rhombohedral In3GaP2Sb2 [R3m] (+3.6% biaxial (0001) strain at constant perpendicular cell length) was studied in AM05, where its calculated band gap Eg equals 0.00 eV.

Within DFT (r2SCAN), monoclinic Mg2CdZnS4 [Cm] (ordered variant in Cm) is found to have a calculated band gap Eg of 2.66 eV.

tetragonal NaAcPb2S4 [I4/mmm] was studied in B3PW91, where its calculated band gap Eg equals 1.87 eV.

Within hybrid DFT (HSE06), hexagonal Y2O2S [P-3m1] is found to have a calculated band gap Eg of 4.16 eV. In experiments on it, the band gap is 4.8 eV.

monoclinic CoPd3Au [Cm] was studied in hybrid DFT (HSE06), where its calculated band gap Eg equals 0.00 eV.

tetragonal GaAl2As3 [I-4m2] (uniaxial [001] strain of -2%) was studied in PBE0 (remark: doubtful: the k-mesh, or the interpolation on it, may be too coarse), where its calculated band gap Eg equals 2.54 eV.

Within hybrid DFT (HSE06), orthorhombic IrGeP [Pmn21] is found to have a calculated band gap Eg of 0.48 eV.

Within hybrid DFT (HSE06), trigonal Ca9Sn3N2 [P-3m1] is found to have a calculated band gap Eg of 0.00 eV.